DFT results

Task: estimate the HSE06 hybrid DFT result for HfLuN (P-6m2).
Answer: cell volume per atom 16.8 Å³/atom

Q: What does r2SCAN meta-GGA give for S2Zr9 (I4_1/amd)?
A: The cell volume per atom is 21.0 Å³/atom.
In experiments on it, the volume is 20.77 Å³/atom (diffraction).

Q: What does r2SCAN meta-GGA give for InLa5Mg4 (P4/mmm)?
A: The cell volume per atom is 31.5 Å³/atom.

Q: What does r2SCAN+U+rVV10 shifted to the HSE06 gap give for Cs4Mn3Cl10 (I4/mmm)?
A: The photon energy hν at the 1 per micron onset of direct absorption is 5.68 eV, the theoretical optical absorption onset relative to E_g is 0.31 eV, the photon energy hν at the 10 per micron onset of direct absorption is 5.78 eV, the direct optical absorption coefficient α at λ = 589 nm is 0.00 per μm and the η_max of an ideal 0.5 μm thick solar cell (direct transitions only) is 0.0 %.

Q: What does r2SCAN meta-GGA give for Nb3Sb2Te5 (I-43m)?
A: The powder SHG coefficient is 9.57 pm/V, the largest second-harmonic generation d coefficient for all-parallel polarisations is 13.1 pm/V, the n is 4.648 and the Miller's rule coefficient Δ is 0.001 pm/V.

Q: What does r2SCAN meta-GGA give for STeV (C2/m)?
A: The Weiss constant θ is 410 K.

Q: What does r2SCAN meta-GGA give for CsDyMo2O8 (P2/c)?
A: The average vibrational frequency of the cesium atoms is 55 1/cm, the average vibrational frequency of the dysprosium atoms is 129 1/cm, the average vibrational frequency of the molybdenum atoms is 285 1/cm and the average vibrational frequency of the oxygen atoms is 439 1/cm.

Task: estimate the CHGNet 0.3.0+D3(BJ) (machine-learned potential) result for SrHfNb2O8 (C2/m) (remark: doubtful: it relaxed to a cell whose proportions differ from the given one's by over 8%).
Answer: cell volume per atom 16.3 Å³/atom

Q: What does r2SCAN meta-GGA give for NiW (P2_1/m)?
A: The R at λ = 450 nm is 56 %, the R at λ = 550 nm is 58 %, the R at λ = 633 nm is 56 % and the R at λ = 650 nm is 56 %.

Q: What does r2SCAN meta-GGA give for MoTa3 (114) (Immm)?
A: The vacuum work function is 4.10 eV.

Q: What does r2SCAN meta-GGA give for Sr2Mg2Zn3 (C2/m)?
A: The principal component of the electric field gradient at the strontium site is 2.77 ×10²¹ V/m², the EFG asymmetry (Sr) is 0.18, the unsigned quadrupole coupling constant (QCC) of Sr is 20.4 MHz, the highest NQR transition frequency for Sr is 3.40 MHz, the principal component of the electric field gradient at the magnesium site is -0.80 ×10²¹ V/m² and the EFG asymmetry (Mg) is 0.85.

Task: estimate the r2SCAN meta-GGA result for Au3InLa3Mg2 (Amm2).
Answer: principal component of the electric field gradient at the magnesium site 0.43 ×10²¹ V/m², EFG asymmetry (Mg) 0.58, unsigned quadrupole coupling constant (QCC) of Mg 2.05 MHz, highest NQR transition frequency for Mg 0.583 MHz, principal component of the electric field gradient at the indium site -6.28 ×10²¹ V/m² and EFG asymmetry (In) 0.19

Task: estimate the r2SCAN meta-GGA result for Al4CaLaNi2 (Amm2).
Answer: perceptual lightness L* 77, a* (CIELAB colour) -2, CIELAB b* -1 and CIELAB chroma 2

Q: What does r2SCAN meta-GGA give for CuPd3Zr8 (P4/mmm)?
A: The DOS(E_F) is 0.62 per eV per atom.

Q: What does r2SCAN+rVV10 give for cubic InP (110) covered by tetragonal HfSiS (001) (remark: this method failed a lab check: work of separation)?
A: The work of interfacial separation is 0.297 J/m2.

Q: What does DFT (PBEsol) give for MgIn2SiN4 (I-42m)?
A: The harmonic mean of the directional hole effective masses is 1.015 mₑ.

Q: What does r2SCAN with HSE06 band edges give for the point defect Ti_i in zinc blende SeZn (remark: further charges may be stable)?
A: The (+/2+) level relative to the valence band maximum is 1.41 eV and the (+/2+) level's depth below the conduction band minimum is 1.01 eV.

Task: estimate the r2SCAN meta-GGA result for BaLaNpO6 (P-31c).
Answer: mean net atomic charge of Ba from Bader analysis 1.68 e, mean net atomic charge of La from Bader analysis 2.16 e, mean net atomic charge of Np from Bader analysis 2.89 e and mean net atomic charge of O from Bader analysis -1.12 e

Q: What does DFT (PBEsol) give for 9R perovskite BaO3Si (+1.2% biaxial strain in the (11-20) plane)?
A: The energy relative to the unstrained structure is 3.535 meV per atom and the mean in-plane stress σ_∥ (positive = tensile) is 3.955 GPa.

Q: What does r2SCAN meta-GGA give for AuCa2N (R3m)?
A: The formation enthalpy is -0.90 eV atom⁻¹.

Q: What does r2SCAN meta-GGA give for Bi2O5S (P1)?
A: The percentage lattice strain Δa/a at 1% volume dilatation is 0.33, the percentage b-axis strain at 1% volumetric strain is 0.36 and the relative change in cell parameter c (%) for a relative volume change of 1% is 0.24.

Q: What does PET-MAD-S 1.6 (machine-learned potential) give for Ba3O9Sc4 (R-3)?
A: The cell volume per atom is 14.4 Å³/atom.

Task: estimate the r2SCAN meta-GGA result for C4HfSiZr2 (P3m1) (at 2.5 GPa).
Answer: CBM effective mass 0.54 mₑ

Task: estimate the r2SCAN meta-GGA result for LaPt10Y (Pmmm).
Answer: Fermi-level density of states g(E_F) in the presence of SOC 0.65 per eV per atom and E_coh with spin-orbit coupling 5.71 eV atom⁻¹